crystal & symmetry & method & remark & result & experiment \\
\hline
ReCl$_3$ (rhenium trichloride) & R$\bar{3}$m & hybrid DFT (HSE06) & it relaxed far from the starting structure & theoretical smallest direct band-gap energy E$_g$,dir 1.84 eV & - \\
SrSn(PO$_4$)$_2$ & C2/c & hybrid DFT (HSE06) & - & theoretical smallest direct band-gap energy E$_g$,dir 6.04 eV; bandgap calculated with spin–orbit coupling (SOC) 5.83 eV & SrSn(PO4)2 (phase not stated): optical gap = 3.76 eV (UV absorption edge, UV-Vis absorption) \\
K$_2$TaBr$_2$Cl$_4$ & C2/m & hybrid DFT (HSE06) & - & theoretical smallest direct band-gap energy E$_g$,dir 1.47 eV & - \\
RbSb(AsO$_4$)$_2$ & P$\bar{3}$ & hybrid DFT (HSE06) & - & theoretical smallest direct band-gap energy E$_g$,dir 4.60 eV; bandgap calculated with spin–orbit coupling (SOC) 4.41 eV; theoretical minimum direct band gap with spin-orbit coupling 4.59 eV & - \\
Ca$_3$As$_2$ (calcium arsenide) & R$\bar{3}$c & hybrid DFT (HSE06) & - & theoretical smallest direct band-gap energy E$_g$,dir 1.89 eV; bandgap calculated with spin–orbit coupling (SOC) 1.87 eV & - \\
NaBaScWO6 & F-43m & DFT (r2SCAN) & - & theoretical smallest direct band-gap energy E$_g$,dir 2.75 eV & - \\
InGa3O6 & Cm & hybrid DFT (HSE06) & - & theoretical smallest direct band-gap energy E$_g$,dir 3.62 eV; mass per unit volume 5.93 g/cm³; formation energy ΔE$_{cp}$ relative to the most competing phases 94 meV atom⁻¹ & In0.5Ga1.5O3 (alloy, monoclinic beta-Ga2O3 type (dominant), C2/m): band gap = 4.55 eV (film) \\
Na$_7$ZnAlSi$_3$O$_{12}$ & P1 & DFT (r2SCAN) & - & theoretical smallest direct band-gap energy E$_g$,dir 3.62 eV & - \\
rock-salt lanthanum nitride & Fm$\bar{3}$m & hybrid DFT (HSE06) & - & theoretical smallest direct band-gap energy E$_g$,dir 0.79 eV; bandgap calculated with spin–orbit coupling (SOC) 0.65 eV; theoretical minimum direct band gap with spin-orbit coupling 0.65 eV & - \\
Ti$_3$O$_3$N$_2$ & Cmcm & hybrid DFT (HSE06) & - & theoretical smallest direct band-gap energy E$_g$,dir 2.85 eV & - \\
NaAlSiO$_4$ & Pca2$_1$ & DFT (r2SCAN) & - & theoretical smallest direct band-gap energy E$_g$,dir 5.40 eV & - \\
TlAg2VCl6 & P1 & hybrid DFT (HSE06) & - & theoretical smallest direct band-gap energy E$_g$,dir 2.34 eV; bandgap calculated with spin–orbit coupling (SOC) 2.17 eV & - \\
InGa$_4$Te$_7$ & Pmn2$_1$ & hybrid DFT (HSE06) & - & theoretical smallest direct band-gap energy E$_g$,dir 0.57 eV & - \\
MgTiIrGa & F$\bar{4}$3m & hybrid DFT (HSE06) & - & theoretical smallest direct band-gap energy E$_g$,dir 1.72 eV; bandgap calculated with spin–orbit coupling (SOC) 1.49 eV; theoretical minimum direct band gap with spin-orbit coupling 1.66 eV & - \\
K5VO4F2 & Amm2 & hybrid DFT (HSE06) & - & theoretical smallest direct band-gap energy E$_g$,dir 5.59 eV; bandgap calculated with spin–orbit coupling (SOC) 5.57 eV & - \\
LiFePuO$_6$ & P4$_2$nm & r2SCAN+U & - & theoretical smallest direct band-gap energy E$_g$,dir 1.02 eV; bandgap calculated with spin–orbit coupling (SOC) 0.66 eV & - \\
Bi$_2$Se$_2$S & R3m & GW (G₀W₀@r2SCAN) & - & theoretical smallest direct band-gap energy E$_g$,dir 1.12 eV; Z$_{VBM}$ 0.75; spectral weight of the quasiparticle peak at the CBM 0.79; bandgap calculated with spin–orbit coupling (SOC) 0.47 eV; theoretical minimum direct band gap with spin-orbit coupling 0.47 eV & - \\
RuAl3 & P42/mnm & hybrid DFT (HSE06) & - & theoretical smallest direct band-gap energy E$_g$,dir 1.24 eV; bandgap calculated with spin–orbit coupling (SOC) 0.48 eV & - \\
Bi2Sn2Se5 & P-3m1 & HSE06+D3 & - & theoretical smallest direct band-gap energy E$_g$,dir 0.38 eV; mass per unit volume 7.26 g/cm³; formation energy ΔE$_{cp}$ relative to the most competing phases 19 meV atom⁻¹ & Bi2Sn2Se5 (orthorhombic): density = 6.7046 g/cm³ (calculated from X-ray cell) \\
RbCuPdF5 & Pnma & hybrid DFT (HSE06) & - & theoretical smallest direct band-gap energy E$_g$,dir 3.05 eV & - \\
Ba$_3$CrTi$_2$O$_9$ & C2/m & hybrid DFT (HSE06) & - & theoretical smallest direct band-gap energy E$_g$,dir 1.80 eV & - \\
K$_2$ReF$_6$ (potassium hexafluororhenate(IV)) & P4$_2$/mnm & DFT (r2SCAN) & - & theoretical smallest direct band-gap energy E$_g$,dir 3.74 eV; bandgap calculated with spin–orbit coupling (SOC) 2.34 eV & - \\
C$_7$H$_4$N$_4$S & P2$_1$/c & r2SCAN+rVV10 & - & theoretical smallest direct band-gap energy E$_g$,dir 3.00 eV & - \\
Cs$_2$BaPb$_2$S$_4$ & C2/m & hybrid DFT (HSE06) & - & theoretical smallest direct band-gap energy E$_g$,dir 1.98 eV; bandgap calculated with spin–orbit coupling (SOC) 1.80 eV; theoretical minimum direct band gap with spin-orbit coupling 1.85 eV & - \\